{"formula": "tetragonal SnPd₆Fe", "sg": "P4/mmm", "xc": "r²SCAN", "volume per atom [Å³ per atom]": 15.2}
{"formula": "monoclinic K₂Ru(SO₄)₂·6H₂O", "sg": "P2₁/c", "xc": "r²SCAN", "bulk/shear modulus ratio": 2.61, "longitudinal sound velocity vL [km/s]": 4.23, "transverse sound velocity [km/s]": 2.13, "average sound velocity [km/s]": 2.39, "Debye temp. [K]": 326, "κL,min [W/(m K)]": 0.99}
{"formula": "orthorhombic ZnCdTeSe", "sg": "I2₁2₁2₁", "xc": "r²SCAN+rVV10", "number of electrons in occupied 5p states per Te atom": 5.1, "barycentre of the filled part of the Te 5p band referenced to the valence band edge Ev [eV]": -2.08, "number of electrons in occupied 4p states per Se atom": 5.2, "barycentre of the filled part of the Se 4p band referenced to the valence band edge Ev [eV]": -2.55}
{"formula": "tetragonal Al₂MnTi", "sg": "P4/mmm", "xc": "r²SCAN", "formation energy per atom [eV atom⁻¹]": -0.37}
{"formula": "triclinic Zr₂Ag₃F₁₄", "sg": "P1̄", "xc": "r²SCAN and HSE06", "electronic contribution to the dielectric constant": 2.74, "vibrational part of the static dielectric constant": 5.75, "refractive index n": 1.66, "birefringence Δn": 0.180, "normal-incidence reflectance below the band gap": 0.061, "electronic dipole polarizability [Å³ per formula unit]": 24.9}
{"formula": "triclinic W₂FeLi₄SbO₁₂", "sg": "P1", "xc": "r²SCAN+U", "volume per atom [Å³ per atom]": 10.1}
{"formula": "GaAl2P3", "sg": "P3m1", "xc": "GW (G0W0 from PBE)", "theoretical energy gap [eV]": 2.16}
{"formula": "monoclinic In₂BiSbTe₄", "sg": "P2/m", "xc": "r²SCAN+rVV10", "ωp [eV]": 1.14, "vF,rms [×10⁵ m/s]": 6.18, "figure of merit ρ0λ [×10⁻¹⁶ Ω m²]": 256, "ħω_p,min [eV]": 0.97, "maximum plasma frequency [eV]": 1.22, "best-axis ρλ [×10⁻¹⁶ Ω m²]": 218}
{"formula": "x-calcium orthosilicate", "xc": "r²SCAN", "C44 [GPa]": 41.9, "C55 [GPa]": 29.8, "C66 [GPa]": 32.3, "C15 [GPa]": 12.6, "C25 [GPa]": -17.7, "C35 [GPa]": 26.8}
{"formula": "tetragonal CuZrHf₄", "sg": "P4/mmm", "xc": "r²SCAN", "number of interstitial electrons per formula unit": 0.26}
{"formula": "cubic Fe₄NbV", "sg": "F4̄3m", "case": "lattice parameters set to VReFe₄ values", "xc": "SevenNet-0 (machine-learned potential)", "B0 [GPa]": 435}
{"formula": "VCoRuSn", "sg": "F-43m", "xc": "r²SCAN", "Co–Sn nearest-neighbor distance [Å]": 2.65, "V–Co nearest-neighbor distance [Å]": 2.65, "V–Ru nearest-neighbor distance [Å]": 2.65}
{"formula": "monoclinic V₄CaO₆", "sg": "C2/c", "xc": "r²SCAN+U", "ρ_calc [g cm⁻³]": 4.94, "formation energy with respect to competing phases [meV per atom]": 18}
{"formula": "orthorhombic Pd₃YO₆", "sg": "Cmmm", "xc": "r²SCAN", "C44 [GPa]": 38.1, "C55 [GPa]": 52.4, "C66 [GPa]": 86.1}
{"formula": "orthorhombic Al₂CoHf", "sg": "Cmcm", "xc": "the bands' velocities (r²SCAN, with PBEsol's spin-orbit correction)", "r2SCAN plasma frequency [eV]": 3.85}
{"formula": "tetragonal GaY₂CaN", "sg": "P4/mmm", "xc": "r²SCAN", "average net Bader charge per Ca atom [e]": 1.30, "average net Bader charge per Y atom [e]": 1.59, "average net Bader charge per Ga atom [e]": -2.45, "average net Bader charge per N atom [e]": -2.04}
{"formula": "monoclinic Au₂Cu₂Mn", "sg": "C2/m", "xc": "r²SCAN", "magnitude of the Cu quadrupole coupling constant [MHz]": 4.58, "highest Cu NQR frequency [MHz]": 2.59}
{"formula": "monoclinic Zr₃S₄Se₂", "sg": "C2/m", "case": "lattice parameters set to Sn₃S₄Se₂ values", "xc": "rVV10", "lowest optical phonon frequency at Γ (imaginary shown as negative) [1/cm]": 55.88}
{"formula": "orthorhombic Lu₃CaSe₄", "sg": "Cmmm", "case": "lattice parameters set to CaLa₃Se₄ values", "xc": "GGA-PBEsol", "B0 [GPa]": 25}
{"formula": "trigonal Ni₂PbTl₃F₉", "sg": "P3̄m1", "xc": "r²SCAN+U", "VB1–VB2 splitting in the spin channel of the VBM [eV]": 0.06}
{"formula": "monoclinic sodium metathioantimonite", "sg": "C2/c", "case": "native S interstitial (Sᵢ), under the most favorable growth conditions for the defect", "xc": "r²SCAN with HSE06 band edges", "remark": "further charges may be stable", "formation energy ΔEf with the Fermi level at the center of the bandgap [eV]": 0.95}
{"formula": "monoclinic CuLa₂S₄", "sg": "P2₁/c", "case": "mobile electrons", "xc": "r²SCAN+SOC", "maximum S²σ/τ at room temperature [×10¹⁰ W/(m K² s)]": 10, "maximum S²σ/τ at 600 K [×10¹⁰ W/(m K² s)]": 14, "maximum S²σ/τ at 900 K [×10¹⁰ W/(m K² s)]": 15}
{"formula": "hexagonal Nb₂BS", "sg": "P6₃/mmc", "xc": "r²SCAN", "number of electrons in occupied 4d states per Nb atom": 4.1, "mean energy of the filled niobium 4d states measured from the Fermi level [eV]": -3.65, "number of electrons in occupied 2p states per B atom": 2.5, "mean energy of the filled boron 2p states measured from the Fermi level [eV]": -3.42, "number of electrons in occupied 3p states per S atom": 4.5, "mean energy of the filled sulfur 3p states measured from the Fermi level [eV]": -5.65}
{"formula": "orthorhombic (NH₄)₂FeF₅·H₂O", "sg": "Pbcn", "xc": "r²SCAN+U+rVV10", "volume per atom [Å³ per atom]": 8.7, "measured": "volume = 8.93 Å³/atom (diffraction)"}
{"formula": "monoclinic Na₂CsSbSeS₃", "sg": "Cm", "xc": "DFT-LDA", "remark": "doubtful: it includes the strain energy of another functional's geometry", "mixing energy relative to CsNa₂SbSe₄ and CsNa₂SbS₄ in the I4̄2m structure [meV per atom]": 0.358}
{"formula": "tetragonal In₂TeSe₄", "sg": "I4/m", "case": "free holes", "xc": "HSE06+SOC", "S at carrier concentration 1e+18 cm⁻³ and T = 600 K [uV/K]": 778, "S at carrier concentration 1e+19 cm⁻³ and T = 600 K [uV/K]": 579, "S at carrier concentration 1e+20 cm⁻³ and T = 600 K [uV/K]": 381, "S at carrier concentration 1e+21 cm⁻³ and T = 600 K [uV/K]": 186}
{"formula": "monoclinic CuY₆S₅", "sg": "C2/m", "xc": "r²SCAN", "400–700 nm absorption cross section per volume of a sphere in water in the small-particle limit [μm²/μm³]": 38, "700–1350 nm absorption cross section per volume of a sphere in water in the small-particle limit [μm²/μm³]": 6.5}
{"formula": "trigonal thallous nitrite", "sg": "P3₁21", "xc": "r²SCAN", "number of electrons in occupied 2p states per O atom": 4.4, "barycentre of the filled part of the O 2p band referenced to the valence band edge Ev [eV]": -4.18}
{"formula": "C20H26N4", "sg": "P-1", "xc": "r²SCAN+SOC", "electronic band gap at the r2SCAN+SOC level [eV]": 4.11}
{"formula": "tetragonal Ag₃Pd₁₂Rh", "sg": "P4/mmm", "xc": "r²SCAN+SOC", "spin magnetization [T]": 0.22}
{"formula": "AgTcH2Cl8", "sg": "P-1", "xc": "r²SCAN+rVV10", "energy above the convex hull [meV per atom]": 21, "atomization energy per atom [eV atom⁻¹]": 2.86, "ρ_calc [g cm⁻³]": 3.06}
{"formula": "monoclinic salt of tartar", "sg": "P2₁/m", "xc": "r²SCAN", "volume per atom [Å³ per atom]": 16.2, "measured": "K2CO3 (P21/c): volume = 15.71 Å³/atom (diffraction)"}